Computed values

Compound, Space group, System, Theory, Remark, Result, expt.
KYbS2O8, "P-1, triclinic", -, r2SCAN, -, electron effective mass 42.00 m_0, -
Nb3B2, P4/mbm, "Lu substituting for Nb (6-fold site), 16.7% Lu", PBEsol, -, N(E) within ~0.4 eV of E_F 0.484 states/eV per atom, -
TiCu2Rb2S4, "P42/mcm, tetragonal", Cu vacancy, r²SCAN with HSE06 band edges, -, acceptor ionization energy (0/-) 0.13 eV; E_c − ε(0/-) 2.51 eV, -
beta-lithium boron nitride, -, "Si dopant on a B site, in the growth that favours it most", r²SCAN with HSE06 band edges, -, defect formation energy with E_F halfway between the VBM and CBM 2.60 eV, -
InAu2RhSr8, "P2/m, monoclinic", -, r2SCAN, -, atomic volume 42.4 Å³ per atom, -
rhodium diarsenide (RhAs2), "Pnnm, orthorhombic", -, r2SCAN, -, N_4d(E_F) of Rh in states/(eV·Rh atom) 0.33; N_4s(E_F) of As in states/(eV·As atom) 0.017; N_4p(E_F) of As in states/(eV·As atom) 0.23, -
Cr3Al3Li4Sb2O16, "Cm, monoclinic", -, r²SCAN+U, -, D_calc 4.66 g/cc; energy above the convex hull of competing phases -1 meV per atom, -
Rh5Fe, P4/mmm, at 10 GPa, PBEsol+DMFT, not the ground state, theoretical E_gap 0.00 eV, -
AlGa5N2As4, "Cm, monoclinic", +1.5% uniaxial strain along [001], MS-B86bl, -, N(E) within ~0.4 eV of E_F 0.031 states/eV per atom, -
Zn3Cd3SeTe5, "P3m1, trigonal", +2% uniaxial strain along [0001], PBEsol, -, softest optical mode frequency at q = 0 (negative if unstable) 20.78 cm^-1, -
MoTi3, "I4/mmm, tetragonal", -, PBEsol, -, atomic volume 16.0 Å³ per atom, -
Ni2SrF6, "P-31m, trigonal", -, HSE06, doubtful, hole conductivity effective mass (directional harmonic mean) 7.445 m_0, -
Ga5Rh2Co2Li2, "R-3m, rhombohedral", -, r²SCAN+DMFT at 600 K with a fixed double counting, -, "proportion of states on the magnetic ions at the poorer edge of the DMFT band gap, defined as 0 if the gap is absent or set by a broad band 0.00 %", -
Cs2TiF6, Fm-3m, -, r2SCAN, -, electron effective mass 41.00 m_0, -
Cd4Te3S, Pmm2, electrons, HSE06 + SOC, -, Seebeck coefficient at 900 K and a carrier concentration of 1e+18 cm⁻³ -368 μV/K; Seebeck coefficient at 900 K and a carrier concentration of 1e+19 cm⁻³ -184 μV/K; Seebeck coefficient at 900 K and a carrier concentration of 1e+20 cm⁻³ -65 μV/K, -
NbV2Mn3Al6, Imm2, -, HSE06, -, D_calc 5.565 g/cc; ⟨d_NN⟩ 2.522 Å; unit cell dimension a 4.183 Å; lattice constant b 12.53 Å; c 5.937 Å; avg. distance from V to its 8 NNs 2.533 Å, -
Au3MoTe4, "P-43m, cubic", -, PBEsol, -, atomic volume 28.1 Å³ per atom, -
ilmenite-type MnGeO3, R-3, (0001) surface, r²SCAN+U, -, surface ionization potential 4.53 eV, -
Y6IrO12, R-3, -, r2SCAN, -, root-mean-square displacement of Y along one axis at 0 K 0.035 Å; root-mean-square displacement of Ir along one axis at 0 K 0.025 Å; root-mean-square displacement of O along one axis at 0 K 0.055 Å, -
tungsten dichloride dioxide (WO2Cl2), "Pmc21, orthorhombic", -3% biaxial strain in the (100) plane, r²SCAN+rVV10, doubtful, theoretical E_gap 1.87 eV, unstrained WO2Cl2 (Cc): band gap 2.8 eV (UV-vis diffuse reflectance)
Ba2SbO4, "I4/mmm, tetragonal", -, r2SCAN, -, O 2p orbital occupancy per atom 5.1; occupied O 2p band center relative to the Fermi level -4.65 eV, -
Lu2Co2O3Se2, I4/mmm, -, PBEsol, not the ground state, ΔH_f -1.80 eV atom⁻¹, -
hafnium disulfide (HfS2), "P63/mmc, hexagonal", -, HSE06, -, theoretical monolayer energy gap 2.12 eV, -
potassium manganate (K2MnO4), "Pnma, orthorhombic", -, r²SCAN+U, -, atomic volume 16.3 Å³ per atom, volume 16.65 Å³/atom (diffraction)